First-principles data

Ca2BiO2(AsO4) (Cmc21) by a hybrid's calculation of manganese's light (HSE06 ΔSCF on r2SCAN+U's structure, scaled to measurement) -> emission energy Eem of Mn²⁺ 1.938 eV